Calculated properties

Crystal  Space group  Case  Functional  Remark  Result  observed
rock-salt ZrN  Fm-3m  -  r2SCAN  -  energy given off on taking up solid Mg 0.00 eV per Mg atom; mass that the first step takes up as Mg 0.0 %  -
Rb2Te2  P-62m  (11-20) slab  r2SCAN+rVV10  may be polar  surface energy 0.30 J/m2  -
Sc2Te2ClBr  Cm  -  HSE06+BSE  -  binding energy of the lowest direct exciton 1.018 eV; energy of the lowest bright exciton 1.930 eV  -
CuAlSe2  R3m  -  r2SCAN+rVV10  -  computed band gap 0.00 eV  CuAlSe2 (chalcopyrite, I-42d): band gap 2.67 eV (298 K)
BaMnSO  P2_1/m  -  r2SCAN+rVV10  -  mean electron effective mass 0.74 m_e  -
MnC6O6N2H6S2F6  P-1  -  r2SCAN+U+rVV10  -  mean Bader basin volume (Mn) 10.0 Å³; mean Bader basin volume (C) 7.4 Å³; mean Bader basin volume (O) 16.8 Å³; mean Bader basin volume (N) 19.7 Å³; mean Bader basin volume (H) 6.0 Å³; mean Bader basin volume (S) 4.9 Å³  -
α-BiB3O6  C2  -  r2SCAN0, Reuss's bound, as under hydrostatic pressure  -  bulk modulus 32 GPa  bulk modulus 38 GPa (high-pressure powder XRD)
NiSnO3  R3c  -  r2SCAN+U and HSE06  -  elastic constant (C11) 327 GPa; elastic constant (C12) 147 GPa; elastic constant (C13) 134 GPa; elastic constant (C33) 280 GPa; elastic constant (C44) 103 GPa; elastic constant (C14) -3.9 GPa  -
MnAlO3  R-3  -  r2SCAN  not the ground state  formation energy -2.59 eV/atom  -
C8H22N2O7  P2_1  -  r2SCAN+rVV10  -  electrons per atom (filled shells, N 2p) 3.8; band centre from the valence band top (filled shells, N 2p) -6.04 eV  -
LiTl3O2  C2/m  -  r2SCAN+rVV10 shifted to the HSE06 gap  -  refractive index at 589 nm (at 42° from c) 3.24; refractive index at 589 nm (along b) 3.41; refractive index at 589 nm (at 23° from a) 4.32  -
GaB2As2Sb  P3m1  -  PET-MAD-S 1.6 (machine-learned potential)  -  volume 18.1 Å³/atom  -
La2Ge2Se  R-3m  -  GAM  -  density of states within about 0.2 eV of the Fermi level 0.498 states/eV per atom  -
Hg(NO3)(OH)  P2_1/c  -  r2SCAN+rVV10 shifted to the HSE06 gap  -  refractive index at 589 nm (at 9° from c) 1.73; refractive index at 589 nm (along b) 1.90; refractive index at 589 nm (nearly perpendicular to the bc plane) 1.93  -
BaPdZn2  R-3m  +3.6% equibiaxial strain in (0001)  PBEsol  -  density of states within about 0.2 eV of the Fermi level 0.548 states/eV per atom; mean Fermi velocity 5.295 10⁵ m/s; energy relative to the unstrained cell 26.31 meV/atom; mean in-plane stress, positive in tension 4.782 GPa  -
Th2CuSi3  P-6m2  -  r2SCAN  -  states at the Fermi level per eV per atom of its element (Th 6d) 0.41; states at the Fermi level per eV per atom of its element (Th 5f) 0.29; states at the Fermi level per eV per atom of its element (Cu 3d) 0.047; states at the Fermi level per eV per atom of its element (Si 3p) 0.14  -
SrAg2SnF8  P2/m  -  r2SCAN  -  vibrational free energy (50 K) 41 meV/atom; vibrational free energy (100 K) 37 meV/atom; vibrational free energy (200 K) 19 meV/atom; vibrational free energy (298 K) -8 meV/atom; vibrational free energy (600 K) -134 meV/atom; vibrational free energy (1000 K) -358 meV/atom  -
TiIr4Zn3  I4/mmm  -  r2SCAN  -  field gradient Vzz (Ti) -0.80 ×10²¹ V/m²; field gradient's asymmetry (Ti) 0.00; quadrupole coupling size (Ti) 4.76 MHz; highest NQR line (Ti) 1.02 MHz  -
NiAgTe  P4/nmm  -  r2SCAN  -  formation energy -0.02 eV/atom  -
SiGe2  Imm2  -  PBEsol  -  lowest optical phonon at the zone centre (negative if imaginary) 84.45 cm⁻¹  -
Co5RhPt6  Immm  -  r2SCAN  -  field gradient Vzz (Rh) -2.58 ×10²¹ V/m²; field gradient's asymmetry (Rh) 0.91  -
TaW7  P-4m2  -  r2SCAN  -  lattice constant a 5.077 Å; lattice constant c 5.077 Å  -
ZnSnTeO6  P321  at T = 300 K  r2SCAN  -  frequency below which heat is carried (50%) 57 cm-1; frequency below which heat is carried (90%) 117 cm-1  -
SrMnGa3  Pm-3m  -  r2SCAN  -  formation energy -0.35 eV/atom  -